Calculated properties

compound & symmetry & case & functional & remark & result & experiment \\
\hline
NiIrSe4 & C2/m & - & r2SCAN+rVV10 & - & R at λ = 450 nm 43 %; R at λ = 550 nm 46 %; R at λ = 633 nm 53 %; R at λ = 650 nm 55 % & - \\
Rb2Zr(PO4)2 & P-3 & - & DFT (r2SCAN) & - & E_hull 0.0 meV/atom; cohesive energy (E_coh) 5.64 eV atom⁻¹; crystal density 3.34 g cm⁻³ & - \\
Hf5Al3 & P63/mcm & - & DFT (r2SCAN) & - & Hf 5d partial density of states at the Fermi level per eV per Hf atom 1.10; Al 3p partial density of states at the Fermi level per eV per Al atom 0.20 & - \\
C11H10Cl2CuIN2S2 & P-1 & - & r2SCAN+rVV10 & - & calculated E_g 1.67 eV & - \\
Mg2In6N & Fm-3m & - & DFT (PBEsol) & - & crystal density 6.058 g cm⁻³; mean nearest-neighbour (NN) spacing 2.585 Å; lattice constant a 9.375 Å; average distance from the In site to the atoms in its nearest-neighbour shell 2.376 Å & - \\
As & P-3m1 & sheet, 1 layer & DFT (PBEsol) & - & calculated lowest direct bandgap 2.059 eV & bulk As (Cmce): band gap 0.29 eV (quoted from a scanning tunnelling study) \\
C4H4ILiO5 & P21/c & - & r2SCAN+rVV10 & - & first-order pressure coefficient of the electronic gap -77.8 meV/GPa; calculated hydrostatic deformation potential of the gap (dE_g/dlnV) 1.29 eV; calculated logarithmic volume derivative of the minimum direct bandgap 0.53 eV; bulk modulus (K) 16.6 GPa & - \\
BaScIrO6 & P312 & - & BEEF-vdW & - & near-Fermi-level density of states (DOS, window half-width ≈ 0.2 eV) 0.572 states/eV per atom; spin polarization near the Fermi level 95.10 %; maximum local spin moment 1.027 Bohr magnetons & - \\
TiRuNiAl & P4mm & - & DFT (PBEsol) & - & single-crystal elastic constant C13 125.0 GPa; single-crystal elastic constant C33 345.5 GPa; single-crystal elastic constant C44 89.63 GPa; Poisson's ratio (Hill) 0.291; polycrystalline P-wave velocity 6.652 km s⁻¹; speed of sound (shear waves, polycrystal) 3.614 km s⁻¹ & - \\
PbFCl-type LaSeF & P4/nmm & - & DFT (PBEsol) & - & conduction-band effective mass 0.43 mₑ & - \\
barium aluminum niobate (Ba2AlNbO6) & Fm-3m & - & SevenNet-0+D3(BJ) (machine-learned potential) & - & formation enthalpy -3.01 eV atom⁻¹ & - \\
La2Sc2CBi2 & I4/mmm & - & r2SCAN+rVV10 & - & average QTAIM atomic volume of La 25.6 Å3; average QTAIM atomic volume of Sc 11.7 Å3; average QTAIM atomic volume of C 18.2 Å3; average QTAIM atomic volume of Bi 42.8 Å3 & - \\
ZnInAlSe2S2 & C2 & - & PET-OMAD-S (machine-learned potential) & - & cell volume per atom 23.6 Å^3/atom & - \\
Fe4Cd3Ge & P4/mmm & on the lattice of Fe4Al3Ge & DFT (PBEsol) & - & near-Fermi-level density of states (DOS, window half-width ≈ 0.2 eV) 0.848 states/eV per atom; spin polarization near the Fermi level -53.57 %; Hill-averaged shear modulus G_H 98.12 GPa; Young's modulus E in the Hill approximation 268.9 GPa; single-crystal elastic constant C11 380.7 GPa; single-crystal elastic constant C12 325.7 GPa & - \\
A-site-ordered perovskite CaCu3V4O12 & - & - & DFT (r2SCAN) & - & calculated E_g 0.00 eV & - \\
Sc2Ir12Si7 & P-6 & - & DFT (r2SCAN) & - & elongation of the equilibrium crystal shape 1; flatness of the Wulff construction 1.068; average surface energy of the equilibrium crystal shape 2.23 J/m²; 5 nm particle formation energy -0.594 eV atom⁻¹; equilibrium crystal shape (ECS) sphericity Ψ 0.95 & - \\
Li7NpO6 & R3 & - & DFT (r2SCAN) & - & effective hole mass parallel to the ab plane 14 mₑ & - \\
Tl3Ba2UTe6 & C2/m & - & r2SCAN+rVV10 & - & electron effective mass at 4° from the a axis 2.7 mₑ; electron effective mass along b 5.5 mₑ; effective electron mass at 4° to the ab-plane normal 29 mₑ & - \\
ZrCr2–β-Ga2O3(-201) interface & - & - & DFT (r2SCAN) & - & interfacial energy γ -3.19 J/m² & - \\
FePdPt2O6 & Cmmm & - & r2SCAN+U & - & vib. free energy (50 K) 73 meV/atom; vib. free energy (100 K) 72 meV/atom; vib. free energy (200 K) 64 meV/atom; vib. free energy (298 K) 49 meV/atom; vib. free energy (600 K) -31 meV/atom; vib. free energy (1000 K) -191 meV/atom & - \\
alpha-Sr2VO4 & I4/mmm & - & r2SCAN+U & - & largest local moment 0.77 Bohr magnetons; magnetization 0.00 T; energy of the lowest non-ferromagnetic order relative to the ferromagnetic state -11 meV per magnetic atom & - \\
MgAl2SiP4 & Pmn21 & - & hybrid DFT (HSE06) & - & calculated E_g 2.44 eV & - \\
CdGeAsP & I212121 & - & DFT (r2SCAN) & - & elastic modulus c11 99.3 GPa; elastic modulus c12 49.8 GPa; elastic modulus c13 52.9 GPa; elastic modulus c22 104 GPa; elastic modulus c23 53.3 GPa; elastic modulus c33 90.5 GPa & - \\
Ba4Bi2O9 & P-1 & hole carriers & r2SCAN+SOC & The undoped crystal's own electrons and holes change the coefficient by 10 μV/K or more up to 10¹⁸ per cm³ at 900 K, and the second set's often at heavier doping and lower temperature too. Those values hang on the gap, and on giving electrons and holes the same relaxation time. r2SCAN usually makes a gap too narrow; The holes are so heavy that they may hop rather than move in bands, which the calculation assumes & Seebeck coefficient α for a doping density of 1e+18/cm³ at 900 K 579 μV K⁻¹; Seebeck coefficient α for a doping density of 1e+19/cm³ at 900 K 602 μV K⁻¹; Seebeck coefficient α for a doping density of 1e+20/cm³ at 900 K 407 μV K⁻¹; Seebeck coefficient α for a doping density of 1e+21/cm³ at 900 K 213 μV K⁻¹ & - \\
C4H3Cl2NS & P21/c & - & r2SCAN+rVV10 shifted to the HSE06 gap & - & photon energy at which the direct absorption coefficient reaches 1 μm⁻¹ 4.11 eV; calculated absorption edge offset above E_g 0.00 eV; photon energy at which the direct absorption coefficient reaches 10 μm⁻¹ 4.20 eV; absorption coefficient at 589 nm from direct transitions 0.00 per μm; ideal PCE at 0.5 μm absorber thickness (direct transitions only) 0.0 % & - \\
Bi2MgSnO6 & R3 & electrons & HSE06+SOC & - & Seebeck coefficient α for a doping density of 1e+18/cm³ at 900 K -709 μV K⁻¹; Seebeck coefficient α for a doping density of 1e+19/cm³ at 900 K -511 μV K⁻¹; Seebeck coefficient α for a doping density of 1e+20/cm³ at 900 K -314 μV K⁻¹; Seebeck coefficient α for a doping density of 1e+21/cm³ at 900 K -131 μV K⁻¹ & - \\
fluorite-type PtAl2 & Fm-3m & (311) surface, 7.1 Å film & DFT (r2SCAN) & - & surface energy γ 1.85 J/m² & - \\
LiNpSnCl6 & P-31c & - & r2SCAN+rVV10 & - & E_hull 82 meV/atom; cohesive energy (E_coh) 3.91 eV atom⁻¹; crystal density 3.95 g cm⁻³; spin-orbit-corrected formation energy per atom -1.892 eV atom⁻¹ & - \\
Cs2NiRhS4 & P2/c & uniaxially strained by -3% along [010] & DFT (r2SCAN) & - & total magnetic moment per atom 0.12 μ_B/atom & - \\
C30H18O6 & P-1 & - & r2SCAN+rVV10 shifted to the HSE06 gap & - & photon energy at which the direct absorption coefficient reaches 1 μm⁻¹ 2.97 eV; calculated absorption edge offset above E_g 0.02 eV; photon energy at which the direct absorption coefficient reaches 10 μm⁻¹ 3.10 eV; absorption coefficient at 589 nm from direct transitions 0.00 per μm; ideal PCE at 0.5 μm absorber thickness (direct transitions only) 4.9 % & - \\
Mg4MnB10 & P6/mmm & - & DFT (r2SCAN) & - & crystal density 3.12 g cm⁻³; energy relative to the most stable decomposition products 26 meV/atom; cohesive energy (E_coh) 5.01 eV atom⁻¹; DOS at E_F 0.25 per eV per atom & - \\
BiCuSnO2S & P4/nmm & - & rev-vdW-DF2 & - & formation enthalpy -0.98 eV atom⁻¹ & - \\